First-principles data

compound; space group; case; method; result; experiment
orthorhombic Li2PdO2(001)/cubic LaN(100) interface; -; -; r2SCAN+rVV10; "separation work 1.43 J m⁻²; shortest interatomic distance across the interface 2.08 angstrom; interfacial dipole -0.15 eV"; -
C16H8S3; P212121, #19; -; DFT-LDA; effective mass of electrons 4.02 mₑ; -
barium calcium sulfide Ba2CaS3; P-3m1, #164; -; hybrid DFT (HSE06); "calculated lowest direct bandgap 3.39 eV; calculated energy gap including spin-orbit interaction 3.00 eV"; -
hafnium molybdenum sulfide HfMoS4; Pm, #6; -; HSE06+D3(BJ); calculated Eg 0.0 eV; -
intermetallic La3Ni7Ga2; R-3m, #166; -; DFT (r2SCAN); "C_abs/V of a small sphere in water (400–700 nm) 14 μm²/μm³; C_abs/V of a small sphere in water (700–1350 nm) 4.0 μm²/μm³"; -
YNiSb; F-43m; at 300 K; DFT (r2SCAN); "phonon thermal conductivity 9.1 W/mK; κL (isotopically pure) 9.3 W/mK; lattice thermal conductivity at a grain size of 100 nm 6.7 W/mK; thermal diffusivity of the lattice 4.9 mm²/s; volumetric specific heat at constant volume 1.87 MJ/(m³ K); anharmonic phonon linewidth as a percentage of phonon frequency (weighted by heat capacity) 0.79"; thermal conductivity = 2.3 W/(m K) (300 K, lattice part)
niobium nickel boride Nb3NiB7; Cmcm, #63; -; DFT (r2SCAN); "hyperbolic spectral bandwidth Δ(ħω) 0.00 eV; average interband ε₂ between 800 and 2500 nm 43"; -
BaCo3(P2O7)2; P21/c, #14; absolute temperature 300 K; r2SCAN+U; "cubic-to-harmonic force ratio in percent at classical thermal displacements 13; four-phonon scattering as a percentage of all scattering of heat-carrying phonons 6; coherence contribution to lattice thermal conductivity in percent 16"; -
Li2C2N2SeS; Pm, #6; -; hybrid DFT (HSE06); calculated Eg 5.2 eV; -
intermetallic HfTiZn4Al2; P-6m2, #187; -; DFT (r2SCAN); calculated Eg 0.0 eV; -
intermetallic Ir3PtGa4; P4/mmm, #123; -; HISS+SOC; density of electronic states g(E) within roughly 0.2 eV on either side of the Fermi level 0.157 states/eV per atom; -
Ti3Fe2Cu; P4/mmm; -; DFT (r2SCAN); "color coordinate L* 75; CIELAB a* (+ red, − green) 2; CIELAB yellow-blue coordinate b* 1; chroma C* 2"; -